Computed values

BaTeS3 (space group P2_1/m, No. 11) / HSE / computed band gap 2.50 eV
BiTeI (space group P3m1, No. 156) / r²SCAN / electronic permittivity by r2SCAN 10.47; vs expt.: electronic permittivity = 19 (in the basal plane)
Ta2SiS2, sheet / r²SCAN / work function 5.22 eV
Fe2SnS4 (space group I4, No. 79) / r²SCAN / volume 22.7 Å³/atom
MoReS2Te2 (space group Imm2, No. 44) / r²SCAN / density of states within about 0.4 eV of the Fermi level 0.413 states/eV per atom
ordered Hf0.5Zr0.5S2 (space group P2/m, No. 10), 2D form, 3L / r²SCAN+D3(BJ)-ATM / cleavage energy 0.27 J/m2
RbScHfO4 (space group C2/m, No. 12) / HSE / net magnetic moment 0.00 μB/atom
Ca3Pd2Zn4Ga5 (space group Immm, No. 71) / a learned potential, quasi-harmonic to first order, on a structure that the potential relaxed and DFT didn't / mean linear thermal expansion at 300 K by a learned potential 21.0 10⁻⁶/K / mean Grüneisen parameter at 300 K by a learned potential 1.96 / thermal pressure coefficient at 300 K by a learned potential 4.24 MPa/K / thermal expansion along a at 300 K by a learned potential 13.6 10⁻⁶/K / thermal expansion along b at 300 K by a learned potential 29.8 10⁻⁶/K / thermal expansion along c at 300 K by a learned potential 19.7 10⁻⁶/K
chalcopyrite CuInS2 (space group I-42d, No. 122) / the Wannier-Mott model (on r²SCAN's masses and permittivity) / radius of the exciton by the Wannier-Mott model 67.6 Å / binding energy of the exciton by the Wannier-Mott model 0.012 eV
stannite-type Cu2ZnSiTe4 / r²SCAN / density 5.71 g/cm³ / energy above competing phases 8 meV/atom / cohesive energy 3.11 eV/atom; vs expt.: density = 5.77 g/cm³ (stannite, 300 K, X-ray)
delafossite AgInO2, +1% (0001) biaxial strain, out-of-plane dimension fixed / SCAN (remark: doubtful) / hole mass (harmonic mean over directions) 1.214 m_e
CoF3 (space group I4/mcm, No. 140) / r²SCAN+U / largest altermagnetic splitting 0.32 eV / mean altermagnetic splitting 0.065 eV / lead of the best altermagnetic order over the best other 56.7 meV per magnetic atom